| Formula | Symmetry | System | Functional | V/N [Å^3/atom] | experiment |
|---|---|---|---|---|---|
| RbBe$_4$As$_3$ | #123 | - | DFT-HSE06 | 17.9 | - |
| TlLa$_2$CuW$_4$O$_{16}$ | #1 | - | DFT-HSE06 | 14.5 | - |
| CaMgSeS | #38 | -1.2% uniaxial strain along [010] | DFT-HSE06 | 23.8 | - |
| La$_2$MgScNi$_4$Ga$_4$ | #12 | - | DFT-HSE06 | 18.4 | - |
| AlAgSeS | #156 | - | SevenNet-0 (machine-learned potential) | 20.3 | - |
| ZrRh$_2$Si$_2$ | #11 | - | DFT-r2SCAN | 15.4 | - |
| RbRhSe$_2$ | #160 | - | DFT-PBEsol | 23.5 | - |
| In$_2$CrTe$_4$ | #12 | - | HSE06+D3 | 31.2 | - |
| GeNbTe$_6$ | #12 | - | r²SCAN+rVV10 | 29.2 | - |
| SrYO(BO$_3$) | #38 | - | DFT-r2SCAN | 13.6 | - |
| Cu4GeS6Ti | Cm, #8 | - | PET-MAD-S 1.6 (machine-learned potential) | 18.4 | - |
| RbLiZnO$_2$ | #119 | - | DFT (LDA) | 13.2 | - |
| Hf2V3Cu | R-3m | - | PET-OMat-S (machine-learned potential) | 16.0 | - |
| PbMgSSe | P63mc | at 1 GPa | SCAN+rVV10 | 26.3 | - |
| Ti$_2$HfSn | #63 | - | optB88-vdW | 19.1 | - |
| NbW2 | I4/mmm | - | DFT-r2SCAN | 16.5 | - |
| C$_{15}$H$_{13}$N$_5$O$_2$ | #7 | - | r²SCAN+rVV10 | 9.8 | - |
| Ba$_4$Sb$_4$Te$_{11}$ | #58 | - | r²SCAN+rVV10 | 36.7 | - |
| Sc$_2$Rh$_3$Au$_3$ | #99 | - | DFT-r2SCAN | 16.2 | - |
| Li$_2$PoS$_3$ | #15 | - | r²SCANh | 19.9 | - |
| CaYSn$_2$ | #38 | - | DFT-r2SCAN | 28.6 | - |
| Cs$_2$Te$_2$Se | #9 | - | DFT-PBEsol | 39.9 | - |
| Ni$_{10}$Sn$_5$P$_3$ | #2 | - | DFT-r2SCAN | 14.3 | - |
| Cs$_2$InCl$_5$ | #123 | -0.5% uniaxial strain along [100] | DFT-r2SCAN | 36.0 | - |
| Sc2SbTe | R-3m | - | DFT-PBEsol | 24.5 | - |
| LaPd$_4$Zn$_8$ | #139 | - | DFT-r2SCAN | 16.1 | - |
| Ni$_2$Fe$_3$W(PO$_4$)$_6$ | #146 | - | r²SCAN+U | 12.1 | - |
| Zr$_4$MnNiP$_2$ | #6 | - | DFT-r2SCAN | 17.2 | - |
| Rb$_3$TlIn$_2$O$_6$ | #12 | - | DFT-r2SCAN | 15.9 | - |
| InGaAl2Sb4 | Pmm2 | - | DFT-PBEsol | 30.3 | - |
| Ca3SeC3 | P-6m2 | -1% biaxial strain in the (0001) plane | DFT-r2SCAN | 18.8 | - |
| C$_8$H$_{12}$N$_4$ | #2 | -2.4% uniaxial strain along [001] | HSE06+D3 | 9.3 | unstrained C8H12N4 (P-1): volume 9.86 Å³/atom (183 K, diffraction) |